ScPd2Ga (P63/mmc)
functional: PBEsol
average DOS within approximately ±0.2 eV of the Fermi level: 0.633 states/eV per atom
polycrystalline shear modulus in the Voigt-Reuss-Hill approximation: 37.43 GPa
VRH-averaged elastic modulus E: 102.9 GPa
elastic stiffness c11: 200.0 GPa
elastic stiffness c12: 122.3 GPa
elastic stiffness c13: 99.38 GPa

LaSeF (Pnma)
functional: r2SCAN+rVV10
elastic stiffness C44: 22.7 GPa
elastic stiffness C55: 24.1 GPa
elastic stiffness C66: 10.6 GPa

Rb2MnP2S6 (P21/c)
functional: r2SCAN+rVV10
avg. on-site spring constant k of Rb: 23 N/m
avg. on-site spring constant k of Mn: 70 N/m
avg. on-site spring constant k of P: 392 N/m
avg. on-site spring constant k of S: 143 N/m

Ba6CaNi2W3O18 (P-3m1)
functional: r2SCAN
largest site-resolved magnetic moment: 1.68 μB
μ_0M: 0.00 T
magnetic energy difference ΔE = E_other − E_FM (lowest-energy other order): -10 meV per magnetic atom

Zn5Al3CrTa3N12 (Pc)
functional: r2SCAN
remark: the magnetic order is undecided
largest site-resolved magnetic moment: 2.88 μB
μ_0M: 0.16 T
magnetic energy difference ΔE = E_other − E_FM (lowest-energy other order): 0.0 meV per magnetic atom

Sr(BF4)3 (P63/m)
functional: r2SCAN
average net Bader charge per Sr atom: 1.80 e
average net Bader charge per B atom: 2.52 e
average net Bader charge per F atom: -0.78 e

HfZrRu2 (P4/mmm)
functional: r2SCAN
DOS at E_F: 0.20 per eV per atom

HfV2CN2 (I4mm)
functional: MACE-MPA-0 (machine-learned potential)
heat of formation: -1.13 eV atom⁻¹

TaSbO4 (Pna21)
functional: DD-r2SCANH with spin-orbit coupling
calculated E_gap: 4.67 eV
experimental value: band gap 3.7 eV (powder, diffuse reflectance)

NaCrSi2O6 (C2/c)
functional: r2SCAN+U
specific isochoric heat capacity c_v at T = 298 K: 0.718 J g⁻¹ K⁻¹

CaCl2 (R-3m)
functional: PET-MAD-S 1.6+D3(BJ) (machine-learned potential)
V/N: 27.3 Å³/atom
experimental value: CaCl2 (Pnnm): volume 28.09 Å³/atom (diffraction)

Sc3WN5 (C2/m)
functional: r2SCAN
density: 5.86 g cm⁻³
E_coh: 6.47 eV atom⁻¹

Co2Be (I4/mcm), (312) surface
functional: PBEsol
workfunction: 4.77 eV

Bi5Ru2O12 (C2/m)
functional: r2SCAN
calculated direct band gap: 0.84 eV

CuF (F-43m)
functional: vdW-DF-cx
heat of formation: -0.74 eV atom⁻¹

BiPtAlO6 (P-31c)
functional: r2SCAN
average net Bader charge per Bi atom: 2.55 e
average net Bader charge per Pt atom: 1.73 e
average net Bader charge per Al atom: 2.59 e
average net Bader charge per O atom: -1.15 e

Hf2MoSi6 (C222)
functional: HSE06
average DOS within approximately ±0.2 eV of the Fermi level: 0.192 states/eV per atom

AgCu2PS4 (I-4), (1 1 0) surface
functional: r2SCAN
remark: perhaps lowered by a distortion
surface energy per unit area: 0.40 J m-2

Mg3Si2 (P4/mbm), (3 0 1) surface
functional: r2SCAN
surface energy per unit area: 0.89 J m-2

Al4SnO7 (No. 31), neodymium substituting for tin
functional: r2SCAN with HSE06 band edges
remark: further charges may be stable; 4f levels left out
transition level ε(0/+1) measured from the VBM: 3.52 eV
transition level ε(0/+1) measured down from the CBM: 1.15 eV

Y2Ti2O7 (C2/m)
functional: HSE06
calculated E_gap: 5.66 eV

La8CoRhAu2 (P2/m)
functional: r2SCAN
density of states at the Fermi energy including spin-orbit interaction: 1.06 per eV per atom

MnRh2Ga3 (P4/mmm)
functional: r2SCAN
magnetic moment per atom: 0.00 μB/atom

FeCoZnGe (I-4m2)
functional: r2SCAN
mean Bader atomic volume of iron: 11.2 Å³
mean Bader atomic volume of cobalt: 11.8 Å³
mean Bader atomic volume of zinc: 10.9 Å³
mean Bader atomic volume of germanium: 14.2 Å³